Simulation summary

## bixbyite Lu₂O₃
r2SCAN results
highest mode slope: 5.0 cm-1/GPa
highest mode Gruneisen parameter: 1.34
least Gruneisen parameter of modes from 50 cm-1: -0.8
bulk modulus: 164 GPa
experiment: bulk modulus = 139 GPa (293 K)

## ScFe6Sn6 [P6/mmm]
r2SCAN results
highest mode slope: 4.4 cm-1/GPa
highest mode Gruneisen parameter: 1.83
least Gruneisen parameter of modes from 50 cm-1: 1.13
bulk modulus: 106 GPa

## Mn₃Ni₅ [Cmmm]
r2SCAN results
highest mode slope: 3.1 cm-1/GPa
highest mode Gruneisen parameter: 1.81
least Gruneisen parameter of modes from 50 cm-1: 1.2
bulk modulus: 167 GPa

## Sr2Cu(PO4)2 [C2/m]
r2SCAN results
highest mode slope: 6.2 cm-1/GPa
highest mode Gruneisen parameter: 0.39
least Gruneisen parameter of modes from 50 cm-1: -0.2
bulk modulus: 72 GPa

## orthorhombic W₂C
r2SCAN results
highest mode slope: 3.1 cm-1/GPa
highest mode Gruneisen parameter: 1.47
least Gruneisen parameter of modes from 50 cm-1: 1.3
bulk modulus: 352 GPa

## BaNi₂Si₂ [Cmcm]
r2SCAN results
highest mode slope: 4.4 cm-1/GPa
highest mode Gruneisen parameter: 0.70
least Gruneisen parameter of modes from 50 cm-1: 0.68
bulk modulus: 66 GPa

## MoP [I4₁md]
r2SCAN results
highest mode slope: 2.4 cm-1/GPa
highest mode Gruneisen parameter: 1.22
least Gruneisen parameter of modes from 50 cm-1: 1.22
bulk modulus: 229 GPa
experiment: MoP (WC-type hexagonal, P-6m2): bulk modulus = 213 GPa (powder, 300 K, high-pressure synchrotron XRD)

## Ag2MgSnSe4 [I-4]
r2SCAN+rVV10 results
highest mode slope: 10.0 cm-1/GPa
highest mode Gruneisen parameter: 1.82
least Gruneisen parameter of modes from 50 cm-1: -0.6
bulk modulus: 52 GPa

## MnAl2O4 spinel [Fd-3m]
r2SCAN+U results
highest mode slope: 4.6 cm-1/GPa
highest mode Gruneisen parameter: 1.17
least Gruneisen parameter of modes from 50 cm-1: 0.04
bulk modulus: 199 GPa
experiment: bulk modulus = 200 GPa (single crystal, Brillouin scattering)

## tetrataenite (FeNi)
r2SCAN results
highest mode slope: 3.1 cm-1/GPa
highest mode Gruneisen parameter: 1.95
least Gruneisen parameter of modes from 50 cm-1: 1.74
bulk modulus: 192 GPa

## IrGe [Pnma]
r2SCAN results
highest mode slope: 1.7 cm-1/GPa
highest mode Gruneisen parameter: 1.17
least Gruneisen parameter of modes from 50 cm-1: 1.15
bulk modulus: 181 GPa

## TcO2 [P21/c]
r2SCAN results
highest mode slope: 5.0 cm-1/GPa
highest mode Gruneisen parameter: 1.27
bulk modulus: 197 GPa

## delafossite AgFeO₂ [R3̄m]
r2SCAN+U results
highest mode slope: 5.3 cm-1/GPa
highest mode Gruneisen parameter: 1.20
least Gruneisen parameter of modes from 50 cm-1: -0.9
bulk modulus: 143 GPa

## CaScO(BO₃) [Pnma]
r2SCAN results
highest mode slope: 5.9 cm-1/GPa
highest mode Gruneisen parameter: 0.52
least Gruneisen parameter of modes from 50 cm-1: -0.7
bulk modulus: 120 GPa

## D019 MoCo₃
r2SCAN results
highest mode slope: 2.4 cm-1/GPa
highest mode Gruneisen parameter: 1.90
least Gruneisen parameter of modes from 50 cm-1: 0.6
bulk modulus: 227 GPa

## T2-phase Ta₅GeB₂
r2SCAN results
highest mode slope: 3.6 cm-1/GPa
highest mode Gruneisen parameter: 1.49
least Gruneisen parameter of modes from 50 cm-1: 1.1
bulk modulus: 248 GPa

## NiRhAs [P4/nmm]
r2SCAN results
highest mode slope: 2.1 cm-1/GPa
highest mode Gruneisen parameter: 1.47
least Gruneisen parameter of modes from 50 cm-1: 1.4
bulk modulus: 205 GPa

## CrB-type YGe
r2SCAN results
highest mode slope: 3.8 cm-1/GPa
highest mode Gruneisen parameter: 1.53
least Gruneisen parameter of modes from 50 cm-1: 1.4
bulk modulus: 84 GPa

## TaON [C2/m]
r2SCAN results
highest mode slope: 5.3 cm-1/GPa
highest mode Gruneisen parameter: 1.32
least Gruneisen parameter of modes from 50 cm-1: -3.4
bulk modulus: 239 GPa

## Zn2SiO4-III [Pnma]
r2SCAN results
highest mode slope: 5.4 cm-1/GPa
highest mode Gruneisen parameter: 0.45
least Gruneisen parameter of modes from 50 cm-1: -1.6
bulk modulus: 87 GPa

## BeCdSn₂As₄ [I4̄2m]
r2SCAN+rVV10 results
highest mode slope: 13.8 cm-1/GPa
highest mode Gruneisen parameter: 1.81
least Gruneisen parameter of modes from 50 cm-1: -1.5
bulk modulus: 64 GPa

## IrO2 [Pa-3]
r2SCAN results
highest mode slope: 3.6 cm-1/GPa
highest mode Gruneisen parameter: 1.70
least Gruneisen parameter of modes from 50 cm-1: 0.75
bulk modulus: 319 GPa

## B20 FeGe [P213]
r2SCAN results
highest mode slope: 4.9 cm-1/GPa
highest mode Gruneisen parameter: 1.84
least Gruneisen parameter of modes from 50 cm-1: 1.56
bulk modulus: 106 GPa
experiment: bulk modulus = 130 GPa (cubic B20, 295 K, high-pressure synchrotron powder diffraction)

## BaP₃ [C2/m]
r2SCAN+rVV10 results
highest mode slope: 5.3 cm-1/GPa
highest mode Gruneisen parameter: 0.56
least Gruneisen parameter of modes from 50 cm-1: 0.1
bulk modulus: 48 GPa